Simulation summary

When MoVN₂ [P6̄m2, no. 187] is calculated with PBEsol, the near-Fermi-level density of states (DOS, window half-width ≈ 0.2 eV) is 0.386 states/eV per atom, the ⟨v_F⟩ is 3.801 10⁵ m/s, the direction-averaged Drude plasma frequency is 4.353 eV, the free-carrier plasma energy in the ab plane is 5.267 eV, the unscreened plasma frequency along c is 1.172 eV and the ⟨ρλ⟩ (orientational average) is 11.84 10⁻¹⁶ Ω m².
When TiMoGe [R3m, no. 160] is calculated with r²SCAN, the near-Fermi-level density of states (DOS, window half-width ≈ 0.2 eV) is 0.772 states/eV per atom, the ⟨v_F⟩ is 1.933 10⁵ m/s, the direction-averaged Drude plasma frequency is 2.185 eV, the free-carrier plasma energy in the ab plane is 2.299 eV, the unscreened plasma frequency along c is 1.936 eV and the ⟨ρλ⟩ (orientational average) is 23.61 10⁻¹⁶ Ω m².
When B1 argentous fluoride (-1.2% uniaxial strain along [001]) is calculated with PBEsol (remark: doubtful), the near-Fermi-level density of states (DOS, window half-width ≈ 0.2 eV) is 0.235 states/eV per atom.
When half-Heusler LiInGe is calculated with LDA, the near-Fermi-level density of states (DOS, window half-width ≈ 0.2 eV) is 0.038 states/eV per atom.
We ran r²SCAN on C54 TiSi2 [Fddd] and found that its near-Fermi-level density of states (DOS, window half-width ≈ 0.2 eV) is 0.342 states/eV per atom, its direction-averaged Drude plasma frequency is 5.326 eV and its ⟨ρλ⟩ (orientational average) is 12.12 10⁻¹⁶ Ω m². In experiments on it, the plasma energy is 4.2 eV (optical).
We ran PBEsol on LuNi₂Ge₂ [I4/mmm, no. 139] and found that its near-Fermi-level density of states (DOS, window half-width ≈ 0.2 eV) is 0.640 states/eV per atom, its shear modulus (VRH average) is 47.24 GPa, its Young's modulus (Voigt–Reuss–Hill average) is 127.0 GPa, its c11 is 198.7 GPa, its c12 is 77.66 GPa and its c13 is 116.3 GPa.
When metallic silver (Ag) (at 15 GPa) is calculated with SCC-DFTB (tight binding), the near-Fermi-level density of states (DOS, window half-width ≈ 0.2 eV) is 0.303 states/eV per atom and the ⟨v_F⟩ is 12.44 10⁵ m/s.
We ran LDA on ZrMoRu₂N₂ [P4mm, no. 99] (at 8 GPa) and found that its near-Fermi-level density of states (DOS, window half-width ≈ 0.2 eV) is 0.759 states/eV per atom.
We ran r²SCAN+D3(BJ) on a sheet of SnSTe (two layers, parallel, Te over Sn) and found that its near-Fermi-level density of states (DOS, window half-width ≈ 0.2 eV) is 0.274 states/eV per atom and its interlayer binding energy of the bilayer is 0.296 J m-2.
We ran PBE+D3(BJ) on SrAlSi [P6̄m2, no. 187] and found that its near-Fermi-level density of states (DOS, window half-width ≈ 0.2 eV) is 0.410 states/eV per atom and its ⟨v_F⟩ is 5.777 10⁵ m/s.
When NaTiSe₂ [R3̄m, no. 166] (on the lattice of NaTiS2) is calculated with PBEsol, the near-Fermi-level density of states (DOS, window half-width ≈ 0.2 eV) is 0.528 states/eV per atom, the ⟨v_F⟩ is 3.635 10⁵ m/s, the direction-averaged Drude plasma frequency is 3.616 eV, the free-carrier plasma energy in the ab plane is 4.267 eV, the unscreened plasma frequency along c is 1.682 eV and the ⟨ρλ⟩ (orientational average) is 15.66 10⁻¹⁶ Ω m².
We ran PBE on gallium sesquiselenide (Ga₂Se₃) [R3̄c, no. 167] (remark: doubtful) and found that its near-Fermi-level density of states (DOS, window half-width ≈ 0.2 eV) is 0.029 states/eV per atom.
We ran PBEsol+SOC on Zr2CB [P-3m1] and found that its near-Fermi-level density of states (DOS, window half-width ≈ 0.2 eV) is 0.412 states/eV per atom and its ⟨v_F⟩ is 5.152 10⁵ m/s.
When Pd₂CuIn [P3m1, no. 156] is calculated with LDA, the near-Fermi-level density of states (DOS, window half-width ≈ 0.2 eV) is 0.459 states/eV per atom and the ⟨v_F⟩ is 5.681 10⁵ m/s.
We ran PBEsol on CsCl-type ruthenium monoaluminide (at 6 GPa) and found that its near-Fermi-level density of states (DOS, window half-width ≈ 0.2 eV) is 0.745 states/eV per atom, its ⟨v_F⟩ is 5.859 10⁵ m/s, its shear modulus (VRH average) is 126.6 GPa, its Young's modulus (Voigt–Reuss–Hill average) is 324.2 GPa, its c11 is 377.2 GPa and its c12 is 180.9 GPa. As measured, RuAl (Pm-3m) at ambient pressure has a shear modulus of 106 GPa (polycrystal, experimental column of Table 8). As measured, RuAl (B2, Pm-3m) at ambient pressure has a Young's modulus of 267 GPa.
When Hf₂NbCN₂ [I4mm, no. 107] is calculated with PBEsol, the near-Fermi-level density of states (DOS, window half-width ≈ 0.2 eV) is 0.290 states/eV per atom, the shear modulus (VRH average) is 180.0 GPa, the Young's modulus (Voigt–Reuss–Hill average) is 447.5 GPa, the c11 is 515.8 GPa, the c12 is 256.1 GPa and the c13 is 110.8 GPa.
We ran r²SCAN on TaVN [P3m1, no. 156] (on the lattice of TaVC) and found that its near-Fermi-level density of states (DOS, window half-width ≈ 0.2 eV) is 0.516 states/eV per atom, its ⟨v_F⟩ is 4.539 10⁵ m/s, its direction-averaged Drude plasma frequency is 5.160 eV, its free-carrier plasma energy in the ab plane is 4.990 eV, its unscreened plasma frequency along c is 5.484 eV and its ⟨ρλ⟩ (orientational average) is 9.806 10⁻¹⁶ Ω m².
When AgAl [P3m1] is calculated with optB86b-vdW, the near-Fermi-level density of states (DOS, window half-width ≈ 0.2 eV) is 0.266 states/eV per atom and the ⟨v_F⟩ is 8.806 10⁵ m/s.
We ran PW91 on CsCl-type ScAg (at 10 GPa) and found that its near-Fermi-level density of states (DOS, window half-width ≈ 0.2 eV) is 0.809 states/eV per atom and its ⟨v_F⟩ is 4.549 10⁵ m/s.
When CoGa [Pm3̄m, no. 221] (on the lattice of RuGa) is calculated with PBEsol, the near-Fermi-level density of states (DOS, window half-width ≈ 0.2 eV) is 0.689 states/eV per atom, the ⟨v_F⟩ is 2.717 10⁵ m/s, the spin polarization near the Fermi level is 38.89 % and the maximum site-projected spin moment is 0.236 Bohr magnetons.
We ran PBEsol on θ-tantalum(III) nitride [P6̄m2, no. 187] (at 6 GPa) and found that its near-Fermi-level density of states (DOS, window half-width ≈ 0.2 eV) is 0.035 states/eV per atom.
We ran r²SCAN on NaTl-type LiZn [Fd-3m] (+5.4% shear strain between [001] and [110]) and found that its near-Fermi-level density of states (DOS, window half-width ≈ 0.2 eV) is 0.293 states/eV per atom, its ⟨v_F⟩ is 10.55 10⁵ m/s, its direction-averaged Drude plasma frequency is 8.110 eV, its ⟨ρλ⟩ (orientational average) is 8.404 10⁻¹⁶ Ω m², its strain-induced change in total energy is 5.929 meV atom⁻¹ and its shear stress is 2.637 GPa.
We ran PBEsol on TiAgAl2 [P-6m2] and found that its near-Fermi-level density of states (DOS, window half-width ≈ 0.2 eV) is 0.481 states/eV per atom, its ⟨v_F⟩ is 3.778 10⁵ m/s, its shear modulus (VRH average) is 64.47 GPa, its Young's modulus (Voigt–Reuss–Hill average) is 162.9 GPa, its c11 is 185.7 GPa and its c12 is 74.67 GPa.
We ran r²SCAN on Pt2Al3 [P-3m1] and found that its near-Fermi-level density of states (DOS, window half-width ≈ 0.2 eV) is 0.168 states/eV per atom, its direction-averaged Drude plasma frequency is 5.539 eV, its free-carrier plasma energy in the ab plane is 6.062 eV, its unscreened plasma frequency along c is 4.306 eV, its ⟨ρλ⟩ (orientational average) is 17.28 10⁻¹⁶ Ω m² and its in-plane ρ_0 × λ (⊥ c) is 14.42 10⁻¹⁶ Ω m².
When a 2D sheet of tungsten(IV) telluride (WTe₂) [Pmn2₁, no. 31] (1 layer) is calculated with PBE+D3(BJ), the near-Fermi-level density of states (DOS, window half-width ≈ 0.2 eV) is 0.169 states/eV per atom.
When ScAuGe [P63mc] is calculated with LAK (remark: doubtful), the near-Fermi-level density of states (DOS, window half-width ≈ 0.2 eV) is 0.126 states/eV per atom.
We ran PBEsol on NiB [Cmcm] (-1.2% biaxial strain in the (100) plane) and found that its near-Fermi-level density of states (DOS, window half-width ≈ 0.2 eV) is 0.286 states/eV per atom, its ⟨v_F⟩ is 4.424 10⁵ m/s, its direction-averaged Drude plasma frequency is 4.803 eV, its ⟨ρλ⟩ (orientational average) is 11.44 10⁻¹⁶ Ω m², its strain-induced change in total energy is 2.752 meV atom⁻¹ and its mean in-plane normal stress in the tension-positive convention is -4.962 GPa.
We ran AM05 on L10 PdCd and found that its near-Fermi-level density of states (DOS, window half-width ≈ 0.2 eV) is 0.250 states/eV per atom and its ⟨v_F⟩ is 10.88 10⁵ m/s.
We ran r²SCAN on a (100) slab of PtNiGe₂ [Pmn2₁, no. 31] (7.2 Å film) and found that its near-Fermi-level density of states (DOS, window half-width ≈ 0.2 eV) is 0.470 states/eV per atom.
We ran PW91 on AlCu [P6₃/mmc, no. 194] and found that its near-Fermi-level density of states (DOS, window half-width ≈ 0.2 eV) is 0.404 states/eV per atom and its ⟨v_F⟩ is 10.12 10⁵ m/s.
We ran PBE+SOC on AlB2-type yttrium diboride [P6/mmm, no. 191] and found that its near-Fermi-level density of states (DOS, window half-width ≈ 0.2 eV) is 0.327 states/eV per atom and its ⟨v_F⟩ is 6.045 10⁵ m/s.
We ran PBE on omega-phase titanium (-0.5% uniaxial strain along [1-100]) and found that its near-Fermi-level density of states (DOS, window half-width ≈ 0.2 eV) is 0.934 states/eV per atom and its ⟨v_F⟩ is 2.318 10⁵ m/s.